Calculated properties

HgWO4 (C2/c) by HSE06 => cell volume per atom 14.0 Å3/atom [experiment: volume = 13.47 Å³/atom (295 K, diffraction)]
monoclinic BaNbO(IO₃)₅ (Cc) by r²SCAN+rVV10 => mass density 5.32 g/cm3, energy above the lowest-energy combination of other phases -12 meV/atom, E_coh per atom 3.75 eV atom⁻¹
α-GeTe (R3m), +1% biaxial strain in the (0001) plane by PBEsol => cell volume per atom 26.5 Å3/atom [experiment: unstrained GeTe (Fm-3m): volume = 26.81 Å³/atom (diffraction)]
orthorhombic ZnSnP₁₄ (Pnma) by r2SCAN => formation energy -0.09 eV atom⁻¹
trigonal TiSnS₂Te₂ (P3m1), Sb incorporated on the Sn sublattice, 1 out of 4 by r²SCAN+D3(BJ) => substitutional energy 0.63 eV
trigonal Li₂HF (P3m1) by r2SCAN => formation energy -1.78 eV atom⁻¹
ScInS2 (P63/mmc) by r2SCAN => mass density 4.13 g/cm3, energy above the lowest-energy combination of other phases 42 meV/atom, E_coh per atom 4.59 eV atom⁻¹
hcp magnesium metal, biaxial ε_∥ = +0.5%, (0001) plane by PBEsol => lowest Γ-point phonon frequency excluding acoustic modes (imaginary reported as negative) 128.7 cm-1, phonon-limited basal-plane resistivity at 300 K 4.089 micro-ohm cm, c-axis electron-phonon resistivity at 300 K 3.562 micro-ohm cm, λ 0.248, electronic mean free path ℓ at 300 K 25.75 nm [experiment: unstrained Mg (P63/mmc): resistivity = 3.94 μΩ cm (single crystal, along c, 300 K), electron–phonon coupling constant = 0.28 (point-contact (transport-like) lambda, free-electron model, point-contact spectroscopy); unstrained Mg (hexagonal, P63/mmc): resistivity = 4.5 μΩ cm (single crystal, in the basal plane, 298 K)]
orthorhombic Ti₂NbCN₂ (Imm2), (010) face, film 4.3 angstroms in thickness by r2SCAN => surface energy per unit area 1.61 J/m2
orthorhombic MnCrO₄ (manganese(II) chromate) (Cmcm) by PBE+U => calculated E_g (direct) 1.90 eV
tetragonal Zn₃STe₂ (I-4m2) by PET-OMAD-S (machine-learned potential) (remark: without LO-TO splitting) => ω_max(Γ) 265 cm-1
rhombohedral KErTe₂ (R-3m), Sb incorporated on the Te sublattice by the study of a defect (r²SCAN+rVV10, against HSE06's band edges, with one trapped carrier's self-interaction removed) => defect formation energy for a midgap Fermi level, minimized over the allowed atomic chemical potentials 0.68 eV
orthorhombic TiMn₂Pt₃Sb₃ (Imm2), double counting: fixed, kelvin: 600 by PBEsol+DMFT at 600 K with a fixed double counting => share of the density of states projected onto magnetic ions at the poorer gap edge in dynamical mean-field theory (0 if there is no gap or a wide band sets it) 0.0 %
cubic Ga₃BP₄ (P-43m) by PBEsol (remark: doubtful) => static dielectric constant 12.7
Fe4Ni (I4/m), (110) surface, 4.5 Å film by PBE => magnetic moment 2.47 μB/atom
CsCl-type osmium monosilicide by r2SCAN => formation energy -0.35 eV atom⁻¹ [experiment: OsSi (P213): formation enthalpy = -65.2 kJ/mol (298 K)]